Calculated properties

At the r2SCAN+rVV10 level, monoclinic Cd$_2$Ge$_2$P$_3$As (space group C2) shows an orientationally averaged effective hole mass (harmonic average) of 0.153 m0.
At the r2SCAN level, orthorhombic intermetallic Ca$_2$MgRu$_2$ (space group Immm) shows a Drude plasma energy ħΩ_p of 4.84 eV, a Fermi velocity v$_F$ (rms) of 7.83 ×10⁵ m/s, a ρ·λ of 17.6 ×10⁻¹⁶ Ω m², a minimum plasma frequency of 2.37 eV, a maximum Drude plasma frequency of 7.55 eV and a resistivity scaling figure of merit ρλ for the best axis of 7.83 ×10⁻¹⁶ Ω m².
At the r2SCAN level, tetragonal intermetallic MgPd$_4$Cu$_3$ (space group P4/mmm) shows an average interband contribution to Im(ε) in the 800–2500 nm range of 22.
At the r2SCAN level, wurtsalt ZnZrN$_2$ (space group P3m1) shows a m$_e$* in the ab plane of 0.97 m0 and an effective electron mass in the c direction of 12 m0.
At the r2SCAN level, orthorhombic intermetallic Mg$_2$Pt$_5$Sn (space group Pbam) shows an imaginary part of the dielectric constant due to interband transitions at 0.5 eV of 31, an imaginary part of the dielectric constant due to interband transitions at 0.75 eV of 33, an imaginary part of the dielectric constant due to interband transitions at 1 eV of 46, an imaginary part of the dielectric constant due to interband transitions at 1.25 eV of 54, an imaginary part of the dielectric constant due to interband transitions at 1.5 eV of 55 and an imaginary part of the dielectric constant due to interband transitions at 2 eV of 34.
At the evGW0@r2SCAN level, a Sc dopant on a Bi site (ScBi) in rhombohedral bismuth selenide (1/14 substitution) shows a calculated widest band gap in the vicinity of the Fermi level of 1.036 eV and a calculated gap between the highest occupied and lowest unoccupied levels of 1.036 eV. When undoped Bi2Se3 (quintuple-layer structure, R-3m) is measured, the band gap is 0.3 eV (ARPES).
At the r2SCAN+rVV10 level, wurtzite GaSb (space group P63mc) shows a convex hull distance ΔE$_{hull}$ of 12 meV atom⁻¹, a cohesive energy (E$_{coh}$) of 3.11 eV atom⁻¹, a ρ of 5.60 g/cm^3 and a formation energy per atom including spin-orbit coupling of -0.193 eV atom⁻¹. In experiments on GaSb (F-43m), the cohesive energy is 2.96 eV per atom (heats of formation) and the formation enthalpy is -41.8 kJ/mol (298 K). In experiments on GaSb (cubic, F-43m), the density is 5.61 g/cm³.
At the r2SCAN shifted to the HSE06 gap level, orthorhombic lithium copper protactinium sulfide LiCuPa$_2$S$_5$ (space group Cmc2$_1$) shows a RI (long-wavelength limit) of 3.89, a high-frequency dielectric constant of 15.2, a refractive index n (λ = 589 nm) of 3.22, a static electronic birefringence of 0.781, a birefringence at 589 nm of 0.742 and a direct absorption onset at α = 1 μm⁻¹ of 0.70 eV.
According to HSE06, TaRu (space group P4/nmm) has an average DOS within approximately ±0.4 eV of the Fermi level of 0.532 states/eV per atom.
At the r2SCAN level, PtGe$_2$ on top of H-terminated diamond(110) shows an energy per unit interface area of 0.13 J/m2.
At the r2SCAN+SOC level, tetragonal sodium barium strontium arsenide Na$_2$BaSrAs$_2$ (space group P$\bar{4}$m2) shows a volume per atom of 33.0 Å³/atom.
According to r2SCAN+rVV10, the NbF$_4$ bilayer (remark: this method failed a lab check: normal stiffness) has an out-of-plane interlayer stiffness of 109.4 GPa/nm.
According to r2SCAN+rVV10 shifted to the HSE06 gap, KAgPuBr6 (space group P-31c) has a calculated onset–gap separation (E$_{onset}$ − E$_{gap}$) of 0.07 eV, a direct absorption onset at α = 10 μm⁻¹ of 1.81 eV, an absorption coefficient at 589 nm from direct transitions of 0.023 per μm and an ideal solar cell efficiency for a 0.5 μm thick absorber with direct absorption only of 24.8 %.
According to r2SCAN + SOC, mobile electrons in rock-salt thulium antimonide (remark: The undoped crystal's own electrons and holes change the coefficient by 10 μV/K or more up to 10²⁰ per cm³ at 300 K, up to 10²¹ at 600 K and up to 10²¹ at 900 K, and the second set's often at heavier doping and lower temperature too. Those values hang on the overlap, and on giving electrons and holes the same relaxation time. r2SCAN can close a real gap. In the DFT code and without spin-orbit coupling, HSE06 gives these bands no gap) has a S at carrier concentration 1e+18 cm⁻³ and T = 600 K of -13 uV/K, a S at carrier concentration 1e+19 cm⁻³ and T = 600 K of -13 uV/K, a S at carrier concentration 1e+20 cm⁻³ and T = 600 K of -14 uV/K and a S at carrier concentration 1e+21 cm⁻³ and T = 600 K of -19 uV/K.
At the HSE06 level, an Ag dopant on a Ti site (AgTi) in Ruddlesden–Popper Sr$_3$Ti$_2$O$_7$ (10% Ag substitution) shows a calculated gap between the highest occupied and lowest unoccupied levels of 1.785 eV and a largest local spin magnetic moment μ$_{spin}$ of 0.402 Bohr magnetons.
At the PET-MAD-S 1.6 (machine-learned potential) level, tetragonal Y$_2$AsBi (space group P4/nmm) shows a lowest ω$_{opt}$(Γ) (< 0 if imaginary) of -30.24 cm-1.
According to r2SCAN, a (001)-oriented surface of tetragonal intermetallic YbAg$_2$ (space group I4/mmm) (Ag termination above Yb) has a work function φ of 4.13 eV.
At the r2SCAN level, hexagonal intermetallic Sr$_2$Mg$_{12}$Au$_7$ (space group P$\bar{6}$) shows a compression modulus of 60 GPa.
At the r2SCAN level, trigonal sodium osmium oxide Na$_3$OsO$_5$ (space group P3$_1$21) shows a C$_{11}$ of 85.1 GPa, a C$_{12}$ of 35.6 GPa, a C$_{13}$ of 34.1 GPa, a C$_{33}$ of 76.2 GPa, a C$_{44}$ of 24.9 GPa and a C$_{14}$ of 2.8 GPa.
According to r2SCAN + SOC, positive charge carriers (holes) in cubic gallium aluminum phosphide GaAl$_3$P$_4$ (space group P$\bar{4}$3m) has a S at carrier concentration 1e+18 cm⁻³ and T = 300 K of 579 uV/K, a S at carrier concentration 1e+19 cm⁻³ and T = 300 K of 383 uV/K, a S at carrier concentration 1e+20 cm⁻³ and T = 300 K of 198 uV/K and a S at carrier concentration 1e+21 cm⁻³ and T = 300 K of 60 uV/K.
According to HSE06, monoclinic Ga$_2$AlN$_2$As (space group Cm) has a formation enthalpy of -0.51 eV atom⁻¹.
At the r2SCAN level, rhombohedral magnesium niobium nitride Mg$_5$Nb$_3$N$_8$ (space group R$\bar{3}$m) shows a compression modulus of 206 GPa.
At the PET-OMAD-S (machine-learned potential) level, tetragonal intermetallic IrRhPt$_{10}$ (space group I4/mmm) ((001) in-plane biaxial strain of +1.5%) (remark: without LO-TO splitting) shows a top zone-centre optical mode of 211 cm-1.
At the r2SCAN level, a neutral In vacancy in Ca2In (space group Pnma) (In-rich) shows a ΔE$_f$ of 1.71 eV.
At the r2SCAN level, tetragonal intermetallic ScZrCu$_4$Al$_2$ (space group P4/mmm) shows a σ$_{abs}$/V for a small spherical nanoparticle in water at λ = 400–700 nm of 16 μm²/μm³ and a σ$_{abs}$/V for a small spherical nanoparticle in water at λ = 700–1350 nm of 6.8 μm²/μm³.
At the r2SCAN level, trigonal intermetallic La$_{14}$Ru$_3$Pt$_6$ (space group P3m1) shows a Bader volume averaged over La sites of 25.4 Å³, a Bader volume averaged over Ru sites of 31.5 Å³ and a Bader volume averaged over Pt sites of 34.9 Å³.
According to r2SCAN+U, monoclinic Co$_2$TeO$_3$ (space group C2/c) (at 300 kelvin) has a median mean free path of heat-carrying phonons of 44 nm, a median speed of heat-carrying phonons of 2.5 km/s and a median relaxation time τ of the heat carriers of 14 ps.
At the r2SCAN+U level, tetragonal CuFeTeO$_6$ (space group P4$_2$nm) (remark: without LO-TO splitting) shows a top zone-centre optical mode of 739 cm-1.
At the r2SCAN+U level, tetragonal barium titanium oxide Ba$_3$Ti$_2$O$_6$ (space group I4/mmm) shows a formation enthalpy of -3.09 eV atom⁻¹.
According to r2SCAN+rVV10 with HSE06 band edges, tetragonal BaO$_2$(001) with an α-Ga(001) overlayer (remark: this method failed a lab check: a barrier's change between two metals on one substrate) has an electron injection barrier of 2.76 eV and a hole injection barrier of 1.09 eV.
According to r2SCAN, cubic Os$_3$Ge$_4$As$_3$ (space group Im$\bar{3}$m) has a modulus of rigidity of 119 GPa and a Young's modulus E of 291 GPa.
According to r2SCAN+rVV10, triclinic C$_6$H$_6$N$_2$O$_3$ (space group P$\bar{1}$) has a C$_{11}$ of 88.7 GPa, a C$_{12}$ of 3.8 GPa, a C$_{13}$ of 4.0 GPa, a C$_{22}$ of 18.3 GPa, a C$_{23}$ of 11.2 GPa and a C$_{33}$ of 37.2 GPa.